Computed values

Calculations on Sr2Pd2Pt2P3 in I-4m2 with PBEsol, quasi-harmonic to first order, at constant pressure yield a heat capacity at constant pressure at 300 K by PBEsol of 214.2 J/(mol K).
With PBEsol, we obtain for bcc molybdenum (Mo) a coefficient of linear expansion at 300 K averaged over the three principal axes of 4.987 ppm/°C, a mode-averaged Grüneisen parameter at T = 300 K of 1.646, a heat capacity at 300 K under constant pressure of 23.80 J/(mol K) and an entropy S at T = 298.15 K of 28.84 J/(mol K). In the lab, it shows a linear thermal expansion coefficient of 4.8 10⁻⁶/K (298 K, CRC Handbook value), a Grüneisen parameter of 1.6 (bcc), a heat capacity of 24 J/(mol K) and a standard entropy of 6.83 cal/(mol K) (298 K, low-temperature calorimetry).
Calculations on silicon diarsenide (SiAs2) in P-42m with PET-MAD, harmonic (on a structure that the potential relaxed and DFT didn't) yield an upper-to-lower edge frequency ratio of the lowest phonon band gap (machine-learning potential, 1 if no gap) of 1.29, a zero-point energy from a machine-learned potential of 37.9 meV atom⁻¹, a vibrational entropy at 298 K from a machine-learning potential of 94.5 J/(mol K) and a MLIP harmonic C_V(298 K) of 67.8 J/(mol K).
With PET-MAD, harmonic, at constant volume, on a structure that the potential relaxed and DFT didn't, we obtain for Hf3ZnC2 in P-3m1 a MLIP harmonic C_V(298 K) of 124.2 J/(mol K).
With PET-OMAD-S (machine-learned potential), we obtain for ullmannite-type PdSbS in P2_13 a softest optical mode frequency at q = 0 (negative if unstable) of 67.19 cm⁻¹, a coefficient of linear expansion at 300 K averaged over the three principal axes of 9.877 ppm/°C, a mode-averaged Grüneisen parameter at T = 300 K of 1.453, a heat capacity at 300 K under constant pressure of 71.25 J/(mol K) and an entropy S at T = 298.15 K of 101.28 J/(mol K).
With PET-OMAD-S (machine-learned potential), we obtain for NaYSe2 in R-3m an entropy S at T = 298.15 K of 151.36 J/(mol K).
Calculations on Mg3Rh5Si2 in P4/mbm with a learned potential, quasi-harmonic to first order, at constant pressure, on a structure that the potential relaxed and DFT didn't yield a heat capacity at constant pressure at 300 K by a learned potential of 228 J/(mol K).
With r2SCAN, quasi-harmonic to first order, at constant pressure, we obtain for TaRuSb in F-43m a heat capacity at constant pressure at 300 K (r2SCAN) of 71.1 J/(mol K).